intermetallic HoAu₃Al₇ (#167)
functional: r2SCAN
density of states at the Fermi energy including spin-orbit interaction: 0.18 per eV per atom

Ge₂SnF₈ (#12)
functional: r2SCAN+rVV10
harmonic mean of the directional hole effective masses: 1.941 m_e

ordered CaSn₀.₅Ge₀.₅ (#11)
functional: r2SCAN
density of states at the Fermi energy: 0.38 per eV per atom

elpasolite Cs₂NaInCl₆
functional: PBEsol
calculated density: 3.538 g cm⁻³
mean distance to the closest neighbouring atom: 2.776 Å
unit cell dimension a: 10.50 Å
average nearest-neighbor distance at the 6-coordinate In site: 2.515 Å
measured: a = 10.53 Å (cubic double perovskite, 300 K, powder X-ray diffraction refinement)

Mg4NiPd2 (R-3m)
functional: r2SCAN
formation energy from the elements: -0.40 eV atom⁻¹

magnesium zinc nitride (MgZn₂N₂) (#164)
functional: HSE06 + spin-orbit coupling
intrinsic charge-carrier density (n_i, 900 K): 5e+15 cm^-3

Cs₂SiCl₅F (#107)
functional: r2SCAN+rVV10
formation energy from the elements: -2.14 eV atom⁻¹

film of SrZrN₂ (10-14) on SrF₂ (110)
functional: r2SCAN+rVV10
ideal work of separation (W_sep): 0.623 J/m²
closest atomic contact across the interface: 2.48 Å
interface dipole potential: 0.487 eV

MgTi2O4 (R3m), wavelength: 633, thickness: 10
functional: r2SCAN
CIE a*: 26
b*: 29
C*_ab: 39
flat-surface absorptance averaged over the solar spectrum: 65 %
daylight transmittance at a film thickness of 10 nm: 97 %
energy width of the hyperbolic regime: 0.29 eV

SrTe (100) deposited on BAs (110), lattice match 2
functional: r2SCAN+rVV10 with HSE06 band edges
valence band discontinuity ΔE_v (positive if higher in SrTe): -0.267 eV
conduction band discontinuity ΔE_c (positive if higher in SrTe): 0.177 eV

bismuth gallium selenide (BiGaSe₃) (#40)
functional: r2SCAN+rVV10
hole density-of-states effective mass: 2.5 m_e
effective valence band density of states (300 K): 1e+20 cm^-3
VB1–VB2 splitting: 0.17 eV

GaOBr (Pca21)
functional: r2SCAN+rVV10
in-plane m_e*: 0.37 m_e
conduction-band density-of-states effective mass: 0.37 m_e
electron effective density of states (Nc) at 300 K: 5.7e+18 cm^-3
energy separation to the next conduction band: 2.81 eV
effective mass of a hole (m*_h): 1.8 m_e
intralayer hole effective mass: 1.2 m_e

ZnTe (F-43m)
functional: r2SCAN
slope of E_g(T) at 300 K from lattice expansion alone: -0.13 meV/K
zero-point lattice expansion (ZPLE) contribution to the band gap ZPR: -20 meV
thermal expansion (TE) correction to the static-lattice bandgap at 300 K: -45 meV

intermetallic TiMo₅Pt₂ (#115)
functional: PET-OMat-S (machine-learned potential)
formation energy from the elements: -0.24 eV atom⁻¹

intermetallic Ba₂SrZn (#123)
functional: PET-MAD-S 1.6 (machine-learned potential)
lowest zone-center optical phonon frequency (negative if imaginary): 47.99 cm^-1

KGeTaO₅ (#15)
functional: r2SCAN
volume: 13.7 Å³ per atom
measured: KGeTaO5 (Pna21): volume 15.31 Å³/atom (diffraction)

Ni4Zn3Al (P4/mmm)
functional: r2SCAN
volume: 11.6 Å³ per atom

InGeTe₃ (#11)
functional: r2SCAN+rVV10
density of states at the Fermi energy including spin-orbit interaction: 0.28 per eV per atom

Fm-3m LaS(100) on P63mc CdSe(10-10)
functional: r2SCAN+rVV10
closest atomic contact across the interface: 2.99 Å
interface dipole potential: -2.52 eV

In8Ga5Sn (I-4)
functional: r2SCAN
density of states at the Fermi energy including spin-orbit interaction: 0.42 per eV per atom

lithium tantalum oxide (Li₇TaO₆) (#146), point defect V_Li, 9b site (0.02, 0.73, 0.56)
functional: r2SCAN with HSE06 band edges
remark: further charges may be stable
zero-phonon line for electron capture in charge state 0: 4.64 eV
reorganisation energy λ for electron capture by a centre of charge 0: 1.39 eV
mean phonon energy of the q → q − 1 electron-capture transition with q = 0: 64 meV
Huang–Rhys factor (lower bound) for electron capture in the 0 charge state: 21.7
classical barrier for nonradiative electron capture in the 0 charge state: 1.89 eV
free-to-bound emission peak (radiative electron capture, initial q = 0): 3.25 eV

intermetallic BaZn₁₃ (#226)
functional: r2SCAN
volume: 16.2 Å³ per atom

ordered IrGa₀.₅Al₀.₅ (#123)
functional: BEEF-vdW
DOS near E_F (about ±0.2 eV): 0.435 states/eV per atom
avg. Fermi velocity v_F: 3.390 10⁵ m/s
isotropic shear modulus μ (Hill approximation): 56.31 GPa
VRH Young's modulus: 155.4 GPa
single-crystal elastic constant C11: 272.0 GPa
single-crystal elastic constant C12: 175.5 GPa

Zr4SnC2Bi (P-6m2)
functional: r2SCAN
density of states at the Fermi energy including spin-orbit interaction: 0.45 per eV per atom